First-principles data

[r²SCAN] tetragonal CuEuTeF [P4/nmm]: electron DOS effective mass = 0.37 mₑ, conduction-band effective DOS at 300 K = 5.6e+18 cm⁻³, separation between the lowest conduction band and the next one of the same spin = 0.28 eV, ΔE from CBM to opposite-spin CBM = 0.04 eV, density-of-states mass m_d* for holes = 38 mₑ, N_V (300 K) = 5.8e+21 cm⁻³
[optB88-vdW] orthorhombic CuTi [Cmmm]: N(E) within ~0.4 eV of E_F = 1.109 states/eV per atom
[r2SCAN+rVV10 with HSE06 band edges] rhombohedral ordered Sn0.5Ge0.5Te [R3m], germanium monovacancy (V_Ge), in the growth environment that most promotes this defect (remark: Its formation energy is below zero at every Fermi level, so either the crystal takes up this defect in bulk, or a competing phase that would limit it isn't listed): formation energy with the Fermi level at midgap = -0.44 eV
[r2SCAN+SOC] rhombohedral PbMgF6 [R-3]: enthalpy of formation = -2.72 eV per atom
[r2SCAN+rVV10] trigonal ordered Cs0.5K0.5CdP [P-3m1]: energy separation between the two highest valence bands = 0.00 eV
[r2SCAN+rVV10 with HSE06 band edges] Ge2Sb2Te5(0001)/DyCl3(010) heterointerface (remark: 4f levels left out): E_v(Ge2Sb2Te5) - E_v(DyCl3) = 3.67 eV, E_c(Ge2Sb2Te5) - E_c(DyCl3) = -0.78 eV
[r2SCAN+U+rVV10] orthorhombic C3H7MnNO7 [P212121]: C 2p orbital occupancy per atom = 1.9, carbon 2p band centre (filled states only, valence band top at zero) = -7.20 eV, O 2p orbital occupancy per atom = 4.7, oxygen 2p band centre (filled states only, valence band top at zero) = -4.52 eV
[r²SCAN] Zn3BeSe4 [P-43m], (110) surface, ending in Se over 2 Zn, from the bulk band edges: valence band maximum below the vacuum level = 5.96 eV
[EAM (force field)] rhombohedral NiFe3Zr2 [R-3m] (remark: not the ground state; without LO-TO splitting): highest phonon wavenumber at q = 0 (without LO–TO splitting) = 394 1/cm
[r2SCAN+rVV10] rhombohedral NiZnF6 [R-3]: V/N = 10.7 A^3/atom
[GGA-PBEsol] m-ZrO2, -1.5% uniaxial deformation along [001]: V/N = 11.5 A^3/atom; vs experimental value: unstrained ZrO2 (P21/c): volume 11.73 Å³/atom (298 K, diffraction)
[HSE] monoclinic GeOF2 [C2/m]: computed minimum vertical gap between the valence and conduction bands = 6.26 eV, computed band gap in the presence of spin-orbit coupling = 6.13 eV
[r²SCAN] monoclinic ThAg2K2S4 [C2/m]: V/N = 25.3 A^3/atom
[r2SCAN+rVV10] monoclinic PuBaNa2Cl8 [P2/m]: NN Pu–Cl separation = 2.68 Å, NN Na–Cl separation = 2.81 Å, NN Ba–Cl separation = 3.03 Å
[HSE06 + SOC] rhombohedral PtBaF [R-3m]: undoped Seebeck coefficient α at 600 K (scattering rate ∝ DOS) = -600 uV/K, undoped Seebeck coefficient α at 900 K (scattering rate ∝ DOS) = -396 uV/K
[r2SCAN+rVV10 shifted to the HSE06 gap] orthorhombic YI2F [Immm]: refractive index at 589 nm for light polarized along a = 2.16, refractive index n along [010] at λ = 589 nm = 1.80, n_c(589 nm) = 2.09